Computed values

crystal & space group & system & expt. & functional & remark & result \\
\hline
KScTe2 & P6_3/mmc & - & - & DFT-r2SCAN & - & hole eff. mass (directional harmonic avg.) 0.352 m₀; isotropic shear modulus μ (Hill approximation) 20.00 GPa; E_Hill 49.90 GPa; elastic constant C11 61.62 GPa; elastic constant C12 20.94 GPa \\
YScO3 & Pnma & Sc 2p core electrons, reference: scandium, in space group 194 & - & DFT-r2SCAN & - & core-level binding energy referenced to the VBM 398.06 eV; core-level shift -0.24 eV; initial-state contribution to the core-level shift -2.93 eV; screening contribution to the core-level shift 2.69 eV \\
Ca2SnTe3 & Immm & - & - & r2SCAN+rVV10 & - & effective mass of holes in the b direction 0.11 m₀; hole effective mass along the c axis 1.6 m₀; hole effective mass along the a axis 3.6 m₀ \\
YMg5Sn6 & C2/m & - & - & DFT-r2SCAN & - & electronic DOS at the Fermi energy 0.38 per eV per atom \\
double perovskite Sr2NdTaO6 & - & substitutional lithium impurity at the strontium site (Li(Sr)) & - & r2SCAN with HSE06 band edges & - & no-phonon line energy for electron trapping by the defect in charge state 0 4.22 eV; lattice relaxation energy for electron capture by the 0 charge state 1.32 eV; mean phonon energy ħω for electron capture at q = 0 51 meV; lower limit of the Huang-Rhys parameter for electron capture at q = 0 25.8; classical activation energy for non-radiative electron capture by a centre of charge 0 1.58 eV; PL band maximum ħω_max for radiative capture of a CBM electron in charge state 0 2.90 eV \\
SrMo2O5(SeO3)2 & P-1 & - & volume = 14.75 Å³/atom (200 K, diffraction) & r2SCAN+rVV10 & - & average volume per atom 14.5 Å3/atom \\
HgBe3S3Se & R3m & - & - & DFT (LDA) & - & calculated smallest valence-to-conduction band gap at the same k-point 1.260 eV \\
TbPaMoO6 & P42nm & - & - & DFT-HSE06 & 4f levels left out & calculated VBM–CBM gap 1.76 eV \\
Ba3CeRe2N8 & P-3m1 & - & - & DFT-r2SCAN & - & band-gap shift per unit pressure 32.9 meV/GPa; calculated band gap volume deformation potential -2.81 eV; calculated logarithmic volume derivative of the minimum direct bandgap -3.17 eV; inverse volume compressibility 85.5 GPa \\
Ca2ZnPN & P21/m & - & - & DFT-r2SCAN & - & mean longitudinal optical phonon energy 47 meV \\
hexagonal diamond Si & - & - & Si (diamond, Fd-3m): linear thermal expansion coefficient = 2.62 10⁻⁶/K & DFT-r2SCAN & - & mean αL (100 K) -0.3 ×10⁻⁶ K⁻¹; mean αL (200 K) 1.6 ×10⁻⁶ K⁻¹; mean αL (300 K) 2.8 ×10⁻⁶ K⁻¹; mean αL (400 K) 3.4 ×10⁻⁶ K⁻¹; mean αL (500 K) 3.7 ×10⁻⁶ K⁻¹; mean αL (700 K) 4.0 ×10⁻⁶ K⁻¹ \\
Ti4Co3Zn & Pmmm & - & - & DFT-r2SCAN & - & R at λ = 450 nm 52 %; R at λ = 550 nm 49 %; R at λ = 633 nm 47 %; R at λ = 650 nm 47 % \\
LaPtAl3 & Pnma & - & - & DFT-r2SCAN & - & plasma frequency 3.30 eV; root mean square (RMS) electron velocity on the Fermi surface 4.86 ×10⁵ m/s; electrical resistivity times electron MFP 23.4 ×10⁻¹⁶ Ω m²; lowest Drude plasma frequency 2.25 eV; Drude plasma energy (maximum over directions) 4.72 eV; ρλ along the most favorable axis 11.4 ×10⁻¹⁶ Ω m² \\
HfPdSb & Pnma & - & - & DFT-r2SCAN & - & 5d orbital population per Hf atom (occupied states) 3.2; Hf 5d-band center vs. EF (occupied states) -2.75 eV; 4d orbital population per Pd atom (occupied states) 9.3; Pd 4d-band center vs. EF (occupied states) -4.13 eV; 5s orbital population per Sb atom (occupied states) 1.4; Sb 5s-band center vs. EF (occupied states) -11.14 eV \\
Ba2SiS4 & P2_1/m & free carriers (electrons) & - & HSE06 + spin-orbit coupling & - & maximum power factor per unit relaxation time (PF/τ) at 300 K 8.2 ×10¹⁰ W/(m K² s); maximum power factor per unit relaxation time (PF/τ) at 600 K 22 ×10¹⁰ W/(m K² s); maximum power factor per unit relaxation time (PF/τ) at 900 K 35 ×10¹⁰ W/(m K² s) \\
K2MgH4 & I4/mmm & - & - & DFT-PBEsol & - & softest optical mode frequency at q = 0 (negative if unstable) 112.0 cm-1; average electronic part of the relative permittivity 3.301; mean long-wavelength refractive index 1.817; birefringence Δn (ne − no) -0.032 \\